Calculated properties

Nb₄GaSe₄S₄ (F4̄3m, #216) | DFT-r2SCAN | average QTAIM charge of Ga: 1.10 e | average QTAIM charge of Nb: 1.58 e | average QTAIM charge of Se: -0.90 e | average QTAIM charge of S: -0.95 e
MnLaO₃ (Pnma, #62) | r2SCAN+U | enthalpy of formation: -3.01 eV atom⁻¹; vs measured: formation enthalpy -1425 kJ/mol (298.15 K, experimental standard enthalpy)
NbY₃O₇ (P1̄, #2), holes in the valence band | HSE06 + spin-orbit coupling | maximum power factor per unit relaxation time (PF/τ) at 300 K: 9.3 ×10¹⁰ W/(m K² s) | maximum power factor per unit relaxation time (PF/τ) at 600 K: 13 ×10¹⁰ W/(m K² s) | maximum power factor per unit relaxation time (PF/τ) at 900 K: 15 ×10¹⁰ W/(m K² s)
AlCoCuSe₄ (P4₁22, #91) | DFT-r2SCAN | mean on-site interatomic force constant (IFC) for Cu: 88 N/m | mean on-site interatomic force constant (IFC) for Co: 162 N/m | mean on-site interatomic force constant (IFC) for Al: 110 N/m | mean on-site interatomic force constant (IFC) for Se: 139 N/m
PdSiF₆ (R3̄, #148) | DFT-r2SCAN | B/G: 1.29 | speed of sound (longitudinal): 4.29 km s⁻¹ | vt: 2.65 km s⁻¹ | average elastic wave velocity vm: 2.92 km s⁻¹ | TD: 384 K | amorphous limit of the lattice thermal conductivity: 1.0 W m⁻¹ K⁻¹
Sc₂Ni₂O₇ (Fd3̄m, #227), (100) surface plane, outermost layer a half-occupied layer of Ni₂Sc₂, subsurface O | r2SCAN+U | workfunction: 6.29 eV
FeCaOSe (Pnma, #62), temperature: 300 K | DFT-r2SCAN | phonon frequency below which 50% of the heat is carried for a grain size of 100 nm: 63 cm^-1 | phonon frequency below which 90% of the heat is carried for a grain size of 100 nm: 162 cm^-1
perovskite CeSrO₃, electrons in the conduction band | r2SCAN + spin-orbit coupling (remark: The electrons are so heavy that they may hop rather than move in bands, which the calculation assumes) | maximum power factor per unit relaxation time (PF/τ) at 300 K: 1.3 ×10¹⁰ W/(m K² s) | maximum power factor per unit relaxation time (PF/τ) at 600 K: 1.6 ×10¹⁰ W/(m K² s) | maximum power factor per unit relaxation time (PF/τ) at 900 K: 2.4 ×10¹⁰ W/(m K² s)
InScCu₂O₄ (P3̄m1, #164) | DFT-r2SCAN (remark: without LO-TO splitting) | top zone-centre optical mode: 737 cm^-1
amorphous Sb49Ge19Te32 | r2SCAN+rVV10 (remark: a learned potential made the glass) | harmonic phonon specific heat at 500 K: 0.216 J/g·K | harmonic phonon specific heat at 600 K: 0.217 J/g·K
InZr₄N (P2/m, #10) | DFT-r2SCAN | imaginary relative permittivity (2nk) at 633 nm: 19
1:2 ordered perovskite Ta₂CaBa₃O₉, sheared by +1.5% between the [11̄00] and [112̄0] axes | DFT-PBEsol (remark: without LO-TO splitting) | top zone-centre optical mode: 822 cm^-1